DFT results

- B1 strontium selenide: PBE0@PBE computed band gap 3.79 eV; vs experimental value: optical gap 3.73 eV (NaCl type, 300 K, absorption edge)
- Ca2ZnN2 (I4/mmm, no. 139): DFT (PBE) computed band gap 0.77 eV; vs experimental value: optical gap 1.6 eV (roughly, an indirect gap, at 300 K, by diffuse reflectance, on a polycrystal)